Simulation summary

Compound	Symmetry	Theory	Harmonic heat capacity C_V at 298 K (r2SCAN) [J/(mol K)]	measured
CdI2-type TiCl2	P-3m1	harmonic phonons (r2SCAN+rVV10, with PBEsol+U's Born charges)	68.7	heat capacity 69.84 J/(mol K) (298.15 K, low-temperature calorimetry)